Simulation summary

Crystal  Symmetry  System  experiment  Method  Remark  Result
Ba₄SiB₉N₉F₁₂  P3, #143  -  -  r2SCAN  -  mean atomic volume 12.9 Å^3/atom
YTeCl  Pmmn, #59  -  -  HSE06+D3  -  ΔH_f -2.04 eV atom⁻¹
Fr2CeI4Br2  I4/mmm  -  -  r2SCAN+rVV10  -  magnetization M 0.00 μB per atom
Cu₃MgS₄  P-4m2, #115  -  -  r2SCAN+rVV10  -  ΔH_f -0.55 eV atom⁻¹
Ba₂CaHgO₄  P4/mmm, #123  -  -  HSE06  -  calculated direct band gap 2.34 eV
TaMoN  R3m  -  -  r2SCAN  -  Debye temperature Θ_D from the average sound velocity 306.1 K
ArCsZnCl3  P-1  -  -  r2SCAN  -  ρ_calc 2.95 g/cm^3; formation energy ΔE_cp relative to the most competing phases 30 meV/atom; energy of cohesion 2.47 eV atom⁻¹
ordered Ga₀.₅Al₀.₅Te  I4/mcm, #140  -  -  r2SCAN  -  mean atomic volume 29.0 Å^3/atom
Ti₂CdC MAX phase  -  -  -  r2SCAN  -  ρ_calc 6.13 g/cm^3; energy of cohesion 5.14 eV atom⁻¹; N(E_F) 0.46 per eV per atom
KAuSe  Cmcm, #63  -  -  HSE06  -  calculated direct band gap 3.15 eV
Y₂C  R-3m, #166  -1.5% axial strain in the [0001] direction  unstrained Y2C (R-3m): band gap 0 eV (metallic, no gap)  PBE  -  calculated band gap E_g 0.00 eV
Ti₃Pb  P6₃/mmc, #194  -  -  r2SCAN  -  maximum magnetic moment on an individual atom 1.07 μ_B; magnetic polarization J 0.00 T; absolute DOS spin polarization at E_F 0.0 %; energy of the lowest non-ferromagnetic order relative to the ferromagnetic state -48 meV per magnetic atom
antifluorite Rb2Se  Fm-3m  +2.4% biaxial strain in the (110) plane, other dimensions held  -  r2SCAN+D3(BJ)-ATM  -  static dielectric constant 6.0
Hf₂TiMoSi₄  Pm, #6  -2% (001) biaxial strain  -  PBE  -  calculated band gap E_g 0.00 eV
Cs₂Co₃Cl₈  Cmmm, #65  -  -  r2SCAN+U+rVV10 fit to orders  -  Curie-Weiss temperature from energy mapping -260 K
AgCu2Al3  C2  -  -  optB88-vdW  -  electronic density of states near the Fermi level (within about 0.2 eV) 0.306 states/eV per atom
Pd₃InBiSe₂  R-3m, #166  -  -  r2SCAN  -  magnetization M 0.00 μB per atom
w-BN  P6₃mc, #186  -1% (10-10) biaxial strain  unstrained BN (hexagonal, AA' stacking, P63/mmc): highest zone-centre phonon 1366 cm⁻¹ (Raman spectroscopy)  PBEsol  without LO-TO splitting  top zone-centre optical mode 1131 cm^-1
Tl₃LaCu₂Se₄  C2/m, #12  -  -  r2SCAN+rVV10  -  ρ_calc 7.36 g/cm^3; formation energy ΔE_cp relative to the most competing phases 39 meV/atom; energy of cohesion 3.84 eV atom⁻¹
Li₂Mn₃CuAs₃  Pmmn, #59  -  -  r2SCAN  -  ρ_calc 4.96 g/cm^3; energy of cohesion 3.36 eV atom⁻¹
TlCu2S2  I4/mmm  -  volume 19.09 Å³/atom (diffraction)  r2SCAN+rVV10  -  mean atomic volume 18.7 Å^3/atom
La3Re2N7  I4/mmm  -  -  r2SCAN  -  magnetization M 0.00 μB per atom
chalcopyrite AgAlS2  I-42d  -  -  HSE06  -  ΔH_f -0.91 eV atom⁻¹
Rb3PdF5  P4/mbm  -  -  r2SCAN  -  highest zone-centre vibrational wavenumber excluding the longitudinal-optical (LO) shift 542 cm^-1